DFT results

With B3LYP, we obtain for BeZn3Te4 (P-4m2) a calculated band gap of 2.89 eV.

With r2SCAN+rVV10, we obtain for KCuZrTe2S (Cmcm) a states at the Fermi level of 0.030 per eV per atom.

Calculations on La2AuSi (P21/m) with DFT-r2SCAN yield a colour CIELAB (L*) of 76, a colour CIELAB (a*) of 1, a colour CIELAB (b*) of 1 and a colour CIELAB (C*) of 1.

Calculations on Mg30NiAlO32 (P4/mmm) with r2SCAN+U yield a nearest neighbours (Al–O) of 1.96 Å, a nearest neighbours (Mg–O) of 1.96 Å and a nearest neighbours (Ni–O) of 2.14 Å.

With DFT-r2SCAN, we obtain for CaCu2Al2 (I4/mmm) a permittivity at 633 nm (ε1) of -17 and a permittivity at 633 nm (ε2) of 13.

Calculations on CaHfZrN3 (P3m1) with DFT-PBEsol yield a density of 7.86 g/cm³, an energy above competing phases of 2 meV/atom and a states at Fermi level of 0.19 per eV per atom.

With r2SCAN+rVV10, we obtain for Ca6AsN2I3 (C2/m) an electron density of states mass of 1.4 m_e, an effective density of conduction states at 300 K of 4.3e+19 per cm³, a distance to the next conduction band of 0.31 eV, a hole mass of 7.4 m_e, a hole density of states mass of 7.7 m_e and an effective density of valence states at 300 K of 5.4e+20 per cm³.

Calculations on Ca2Pd3Au (R-3m) with DFT-HSE06 yield a lowest optical phonon at the zone centre (negative if imaginary) of 46.86 cm⁻¹.

With r2SCAN+rVV10, we obtain for a neutral Zn vacancy in CdZnSe2 (I-42d) (Zn-rich) a formation energy of 3.76 eV.

Calculations on P3112 V6C5(0001) on Fm-3m Cu(111) with r2SCAN+rVV10 yield a work of separation of 4.04 J/m², a shortest distance across of 1.94 Å and a contact potential of 0.576 eV.

With r2SCAN+rVV10, we obtain for Pu2Cl8F (P-1) a volume of 25.0 Å³/atom.

Calculations on ZrMn6Ge6 (P6/mmm) with DFT-r2SCAN yield an elastic constant (C11) of 293 GPa, an elastic constant (C12) of 66.7 GPa, an elastic constant (C13) of 61.9 GPa, an elastic constant (C33) of 334 GPa and an elastic constant (C44) of 82.4 GPa.

With r2SCAN+U, we obtain for Mn3(BO3)2 (manganese orthoborate) (Pnnm) a rms displacement at 298 K (O, a) of 0.076 Å, a rms displacement at 298 K (O, b) of 0.092 Å and a rms displacement at 298 K (O, c) of 0.083 Å.

Calculations on Ti10GaSb6 (P-31m) with DFT-r2SCAN yield an electrons per atom (filled shells, Sb 5s) of 1.5, a band centre from the Fermi level (filled shells, Sb 5s) of -10.60 eV, an electrons per atom (filled shells, Sb 5p) of 3.7 and a band centre from the Fermi level (filled shells, Sb 5p) of -4.03 eV.

Calculations on MgCu2Ga3 (Immm) with DFT-r2SCAN yield a unscreened plasma energy of free electrons of 6.09 eV, a least unscreened plasma energy over polarisations of 5.21 eV, a lowest plasmon of 14.34 eV, a plasmonic quality −ε1/ε2 at 633 nm of 0.90, a sunlight absorbed by an opaque piece of 24 % and a daylight through a 10 nm film of 15 %.

Calculations on Rb2SiF6 (Fm-3m) with DFT-r2SCAN (remark: without LO-TO splitting) yield a highest zone-center phonon frequency of 726 cm-1. As measured, Rb2SiF6 (Fm-3m) has a highest zone-centre phonon of 732 cm⁻¹ (powder, infrared absorption in Nujol mull).